DFT results

Calculations on Tl2PaTe3O12 (R-3m, #166) with r2SCAN yield a volume of 16.6 Å³/atom.
Calculations on Yb2AgRu3Si4 (C222) with PET-OMat-S (machine-learned potential) yield a volume of 16.7 Å³/atom.
With r2SCAN, we obtain for Mg17PtAl11 (Cm, #8) a volume of 19.3 Å³/atom.
With r2SCAN, we obtain for LiErO2 (I41/amd) a volume of 12.2 Å³/atom. Experimentally, LiErO2 (I41/amd) has a volume of 12.53 Å³/atom (diffraction).
With HSE06, we obtain for TlTaS3 (Pnma, #62) a volume of 24.2 Å³/atom. In experiments on it, the volume is 22.97 Å³/atom (diffraction).
With PBEsol, we obtain for cubic triiron tetraoxide (P = 5 GPa) (remark: doubtful: the run may have ended in a false, metastable or unconverged electronic or spin state) a volume of 9.1 Å³/atom. Measurements on Fe3O4 (Fd-3m) at ambient pressure find a volume of 10.57 Å³/atom (diffraction).
With r2SCAN, we obtain for NbCo3 (R-3m) a volume of 11.7 Å³/atom.
Calculations on LiAuS (Fddd, #70) with r²SCAN+rVV10 yield a volume of 18.6 Å³/atom. In experiments on it, the volume is 18.69 Å³/atom (153 K, diffraction).
With SevenNet-l3i5 (machine-learned potential), we obtain for Nb6Cr (C2/m, #12) (uniaxial [100] strain of +1%) a volume of 17.6 Å³/atom.
Calculations on CaNi3Zn2 (P6/mmm, #191) with r²SCAN+rVV10 yield a volume of 14.4 Å³/atom.
With HISS+SOC, we obtain for Hf3GaN2 (Immm) a volume of 14.2 Å³/atom.
With r²SCAN+U, we obtain for CrTaMoO6 (C2/c, #15) a volume of 11.0 Å³/atom.
Calculations on Ca2Nb2O7 (calcium pyroniobate) (P-1, #2) with r2SCAN yield a volume of 14.8 Å³/atom. In experiments on Ca2Nb2O7 (Pna21), the volume is 12.72 Å³/atom (diffraction).
Calculations on Ag4SnSb (P4/mmm) (+1% biaxial strain in the (110) plane) with HSE06 (remark: doubtful: the k-mesh, or the interpolation on it, may be too coarse) yield a volume of 20.6 Å³/atom.
Calculations on HfPtSi (P-62m, #189) with PBEsol yield a volume of 15.8 Å³/atom. Experimentally, HfPtSi (Pnma) has a volume of 15.91 Å³/atom (diffraction).
With PET-OMAD-S (machine-learned potential), we obtain for Au5Sn (C2) a volume of 17.8 Å³/atom. Experimentally, Au5Sn (R32) has a volume of 17.88 Å³/atom (diffraction).